{"formula": "HfOs₃", "sg": "Pm3̄m", "xc": "DFT (PBE)", "mass density [g/cc]": 19.79, "energy above the lowest-energy combination of other phases [meV atom⁻¹]": 274, "cohesive energy [eV per atom]": 7.97, "DOS at the Fermi level [per eV per atom]": 1.29}
{"formula": "In4P3Sb", "sg": "I-42m", "xc": "DFT-LDA", "arithmetic mean of the Voigt and Reuss shear moduli [GPa]": 30.73, "VRH Young's modulus [GPa]": 79.51, "elastic constant C11 [GPa]": 91.40, "elastic constant C12 [GPa]": 50.62, "elastic constant C13 [GPa]": 50.84}
{"formula": "RbNbCl6", "sg": "R-3", "xc": "r2SCAN meta-GGA", "r2SCAN high-frequency relative permittivity": 3.58}
{"formula": "AgBr₆Cs₂Lu", "sg": "Fm3̄m", "xc": "HSE06 hybrid DFT", "total magnetic moment per atom [Bohr magnetons per atom]": 0.00}
{"formula": "Rh₂RuTa", "sg": "P4/mmm", "xc": "r2SCAN meta-GGA", "mass density [g/cc]": 14.03, "energy above the lowest-energy combination of other phases [meV atom⁻¹]": 19, "cohesive energy [eV per atom]": 6.79, "DOS at the Fermi level [per eV per atom]": 0.75}
{"formula": "CrP₂", "sg": "Pnnm", "xc": "r2SCAN+rVV10", "calculated minimum vertical gap between the valence and conduction bands [eV]": 0.52}
{"formula": "Ge4Si3C", "sg": "P3m1", "xc": "GFN1-xTB (tight binding)", "DOS within ~0.4 eV of E_F [states/eV per atom]": 0.157}
{"formula": "Au₂Ge₂NaTh", "sg": "P3̄m1", "xc": "r2SCAN meta-GGA", "total magnetic moment per atom [Bohr magnetons per atom]": 0.00}
{"formula": "LiNaO₄Sc₂", "sg": "R3̄m", "xc": "r2SCAN meta-GGA", "self-trapping energy E_ST of a hole [eV]": 0.48, "hole polaron level above the VBM [eV]": 1.50}
{"formula": "RbO3Cl", "sg": "R3m", "experimental value": "volume 17.51 Å³/atom (diffraction)", "xc": "SevenNet-0 (machine-learned potential)", "V/N [Å³/atom]": 19.5}
{"formula": "Mn₂O₃", "sg": "Pmmn", "experimental value": "Mn2O3 (Pbca): ordered moment 3.1 μB (for Mn, 2 K, neutron powder diffraction)", "xc": "r2SCAN+U", "maximum local magnetic moment [Bohr magnetons]": 3.35, "net magnetization [T]": 0.00, "energy gain of the FM state over the most stable alternative spin configuration [meV per magnetic atom]": -19}
{"formula": "BrNSn", "sg": "Pmmn", "xc": "r2SCAN+rVV10", "V/N [Å³/atom]": 21.1}
{"formula": "PtS-type OPt", "case": "compare: mixture", "experimental value": "volume 12.34 Å³/atom (diffraction), formation enthalpy -71.6 kJ/mol (298 K)", "xc": "DFT-LDA", "volume V calculated within the local density approximation (LDA) [Å³/atom]": 12.35, "E_form calculated within the LDA [eV per atom]": -0.485}
{"formula": "LiNa₃O₂", "sg": "Pn3̄m", "xc": "DFT (PBEsol)", "average high-frequency dielectric constant": 3.151, "isotropically averaged refractive index n(λ → ∞)": 1.775, "extraordinary minus ordinary refractive index": 0.000}
{"formula": "Al₄LaNi₂Si", "sg": "Immm", "xc": "r2SCAN meta-GGA", "intrinsic resistivity at 300 K [μΩ-cm]": 18.1}
{"formula": "CNbTi", "sg": "R3m", "xc": "DFT (PBEsol)", "lowest Γ-point phonon frequency excluding acoustic modes (imaginary reported as negative) [cm-1]": 220.5}
{"formula": "AlCl₃", "sg": "R3̄c", "case": "neutral aluminum-on-chlorine antisite, calculated in a cell of 32 atoms", "xc": "HSE06@PBE", "calculated widest band gap in the vicinity of the Fermi level [eV]": 2.730, "calculated gap between the highest occupied and lowest unoccupied levels [eV]": 2.730}
{"formula": "Cs3Sb7", "sg": "P63mc", "xc": "r2SCAN meta-GGA", "total magnetic moment per atom [Bohr magnetons per atom]": 0.00}
{"formula": "IrRbSi", "sg": "P4/nmm", "xc": "vdW-DF3-opt2", "V/N [Å³/atom]": 28.6}
{"formula": "CoFe₂Ga", "sg": "P4/mmm", "xc": "r2SCAN meta-GGA", "formation enthalpy [eV per atom]": -0.06}
{"formula": "KLi₂NbO₄", "sg": "Cc", "xc": "r2SCANh", "calculated minimum vertical gap between the valence and conduction bands [eV]": 6.28, "mass density [g/cc]": 3.23, "energy above the lowest-energy combination of other phases [meV atom⁻¹]": 48}
{"formula": "VCoNi2", "sg": "I4/mmm", "case": "no spin", "xc": "r2SCAN meta-GGA", "V/N [Å³/atom]": 10.8}
{"formula": "MoNiO₃", "sg": "P1̄", "xc": "r2SCAN+U", "mass density [g/cc]": 6.25, "energy above the lowest-energy combination of other phases [meV atom⁻¹]": 86}
{"formula": "Cu₂TaW", "sg": "Fm3̄m", "xc": "r2SCAN meta-GGA", "lowest Γ-point phonon frequency excluding acoustic modes (imaginary reported as negative) [cm-1]": 111.2}